Computed values

Q: What does r2SCAN with spin–orbit coupling give for F1 O1 Sc1 (No. 92)?
A: The spin-splitting energy ΔE (VB) is 0.00 meV and the conduction-electron spin splitting is 0.00 meV.

Task: estimate the SevenNet-0 (machine-learned potential) result for the (110) surface of Ir4 Mo5 Ni1 (No. 123) (d_slab = 7.7 Å).
Answer: surface energy σ 2.58 J/m²

Q: What does rVV10 give for Bi1 Sb1 Te3 (No. 10)?
A: The formation energy from the elements is -0.17 eV atom⁻¹.

Q: What does PET-OMAD-S (machine-learned potential) give for Mo1 Pd1 Ti1 (No. 129)?
A: The lowest Γ-point phonon frequency excluding acoustic modes (imaginary reported as negative) is 99.54 cm^-1.

Task: estimate the r2SCAN+rVV10 result for K3 Pu2 S6 Zr1 (No. 12).
Answer: per-atom electron population of the occupied S(3p) states 4.8 and centre of gravity of the occupied S 3p states with respect to the Fermi energy -3.91 eV

Task: estimate the r²SCAN result for Sc6C2PS3 (C2/m).
Answer: formation energy from the elements -1.68 eV atom⁻¹

Q: What does r²SCAN give for Cu2 Se3 Y1 (No. 12)?
A: The ⟨ε_2^inter⟩ (800–2500 nm) is 5.9.

Q: What does r²SCAN give for Ga3 Ni1 Ru2 (No. 123)?
A: The calculated electronic band gap is 0.00 eV.

Q: What does revPBE give for gillespite (BaFeSi4O10)?
A: The volume is 15.2 Å³/atom.
Experimentally, it has a volume of 14.19 Å³/atom (diffraction).

Q: What does PBEsol+SOC give for Al1 Ru6 Si1 (No. 123)?
A: The electronic DOS in a window of about ±0.2 eV centered on the Fermi energy is 1.577 states/eV per atom.

Q: What does HSEsol give for O10 Ti2 V3 (No. 31)?
A: The calculated minimum vertical gap between the valence and conduction bands is 2.12 eV, the mass density is 4.63 g/cc and the energy relative to the most stable decomposition products is 21 meV per atom.

Q: What does r²SCAN give for the (0001) surface of Zr3C2N (P-3m1) (ending in half a plane of N over Zr)?
A: The vacuum work function is 4.78 eV.